First-principles data

According to PET-MAD-S 1.6 (machine-learned potential), Sc3GeN2 (P63/mmc) (at 6 GPa) has an average volume per atom of 13.3 Å³/atom.
According to r²SCAN+D4, C18H10Cl2O2S2 (P-1, #2) (P = 2 GPa) has an average volume per atom of 9.9 Å³/atom. Experiment gives C18H10Cl2O2S2 (P-1) at ambient pressure a volume of 11.20 Å³/atom (130 K, diffraction).